First-principles data

At the DFT-PBEsol level, ordered Nb0.5Ta0.5N [P-3m1] (fixed HfTaN2 cell) shows a resistivity from phonons at 300 K (in the basal plane) of 28.16 μΩ cm, a resistivity from phonons at 300 K (along c) of 41.71 μΩ cm and an electrons' mean free path at 300 K of 5.522 nm.
At the DFT-PBEsol level, TaNb2 [I4/mmm] (on the lattice of TaMo2) shows a resistivity from phonons at 300 K (in the basal plane) of 12.51 μΩ cm, a resistivity from phonons at 300 K (along c) of 15.33 μΩ cm, an electron-phonon coupling constant λ of 1.043 and an electrons' mean free path at 300 K of 3.554 nm.
At the DFT-PBEsol level, TaNbMoC2 [R3m] (on the lattice of ZrNbMoC2) shows a resistivity from phonons at 300 K (in the basal plane) of 36.72 μΩ cm, a resistivity from phonons at 300 K (along c) of 27.46 μΩ cm, an electron-phonon coupling constant λ of 0.917 and an electrons' mean free path at 300 K of 2.809 nm.
At the DFT-r2SCAN level, fcc palladium (-3% (001) biaxial strain) shows a resistivity from phonons at 300 K (in the basal plane) of 9.667 μΩ cm, a resistivity from phonons at 300 K (along c) of 9.375 μΩ cm, an electron-phonon coupling constant λ of 0.436 and an electrons' mean free path at 300 K of 7.075 nm. In the lab, unstrained Pd (Fm-3m) shows a resistivity of 10.8 μΩ cm (293 K) and a resistivity of 11 μΩ cm (bulk value).
According to DFT-PBEsol, AlB2-type lutetium diboride (remark: doubtful) has a resistivity from phonons at 300 K (in the basal plane) of 9.196 μΩ cm, a resistivity from phonons at 300 K (along c) of 10.35 μΩ cm and an electron-phonon coupling constant λ of 0.358.
According to DFT-r2SCAN, fcc copper (+0.75% (001) biaxial strain) has a resistivity from phonons at 300 K (in the basal plane) of 1.715 μΩ cm, a resistivity from phonons at 300 K (along c) of 1.726 μΩ cm, an electron-phonon coupling constant λ of 0.126 and an electrons' mean free path at 300 K of 39.64 nm. Experiment gives unstrained Cu (Fm-3m) a resistivity of 1.673 μΩ cm (bulk), a resistivity of 1.72 μΩ cm (bulk) and an electron–phonon coupling constant of 0.08 (femtosecond pump-probe reflectivity).
According to DFT-PBEsol, aluminum niobium carbide (AlNbC2) [P-6m2] (remark: doubtful) has a resistivity from phonons at 300 K (in the basal plane) of 46.89 μΩ cm, a resistivity from phonons at 300 K (along c) of 59.34 μΩ cm, an electron-phonon coupling constant λ of 0.203 and an electrons' mean free path at 300 K of 10.72 nm.
At the DFT-PBEsol level, B11 ZrAg [P4/nmm] (at 3 GPa) shows a resistivity from phonons at 300 K (in the basal plane) of 13.30 μΩ cm, a resistivity from phonons at 300 K (along c) of 14.82 μΩ cm, an electron-phonon coupling constant λ of 0.264 and an electrons' mean free path at 300 K of 9.633 nm.
At the DFT-r2SCAN level, hcp cadmium metal shows a resistivity from phonons at 300 K (in the basal plane) of 11.77 μΩ cm, a resistivity from phonons at 300 K (along c) of 19.36 μΩ cm, an electron-phonon coupling constant λ of 0.816 and an electrons' mean free path at 300 K of 9.746 nm. When it is measured, the resistivity is 6.82 μΩ cm (in the basal plane, 293 K), the resistivity is 7.79 μΩ cm (hcp, along c, 298 K) and the electron–phonon coupling constant is 0.38 (by McMillan's formula, inverted McMillan formula from Tc and the Debye temperature).
At the DFT-PBEsol level, AuPd2In [P-3m1] (on the lattice of AuAg2In) shows a resistivity from phonons at 300 K (in the basal plane) of 12.57 μΩ cm, a resistivity from phonons at 300 K (along c) of 15.54 μΩ cm, an electron-phonon coupling constant λ of 0.349 and an electrons' mean free path at 300 K of 10.11 nm.
According to DFT-PBEsol, rock-salt HfC [Fm-3m] (+2% biaxial strain in the (001) plane, other dimensions held) has a resistivity from phonons at 300 K (in the basal plane) of 16.11 μΩ cm, a resistivity from phonons at 300 K (along c) of 15.06 μΩ cm, an electron-phonon coupling constant λ of 0.207 and an electrons' mean free path at 300 K of 20.16 nm. When unstrained HfC (rock salt, Fm-3m) is measured, the resistivity is 45 μΩ cm.
At the DFT-PBEsol level, face-centered cubic elemental silver (-0.75% (001) biaxial strain) shows a resistivity from phonons at 300 K (in the basal plane) of 1.626 μΩ cm, a resistivity from phonons at 300 K (along c) of 1.630 μΩ cm, an electron-phonon coupling constant λ of 0.121 and an electrons' mean free path at 300 K of 52.93 nm. In the lab, unstrained Ag (Fm-3m) shows a resistivity of 1.59 μΩ cm (bulk), a resistivity of 1.61 μΩ cm (298 K, high purity) and an electron–phonon coupling constant of 0.13 (recommended thermodynamic lambda).
According to DFT-PBEsol, tantalum metal [Im-3m] (+3% (001) biaxial strain) has a resistivity from phonons at 300 K (in the basal plane) of 16.14 μΩ cm, a resistivity from phonons at 300 K (along c) of 13.83 μΩ cm, an electron-phonon coupling constant λ of 1.062 and an electrons' mean free path at 300 K of 3.201 nm. Experimentally, unstrained Ta (Im-3m) has an electron–phonon coupling constant of 0.65 (by McMillan's formula, from Tc and Debye temperature, mu* = 0.13). Experimentally, unstrained Ta (bcc, Im-3m) has a resistivity of 12.5 μΩ cm (298 K). Experimentally, unstrained Ta (body-centered cubic, Im-3m) has a resistivity of 13.5 μΩ cm (293 K).
At the DFT-r2SCAN level, NiAs-type SnCu [P63/mmc] (uniaxially strained by +2% along [0001]) shows a resistivity from phonons at 300 K (in the basal plane) of 5.653 μΩ cm, a resistivity from phonons at 300 K (along c) of 7.439 μΩ cm, an electron-phonon coupling constant λ of 0.356 and an electrons' mean free path at 300 K of 15.61 nm.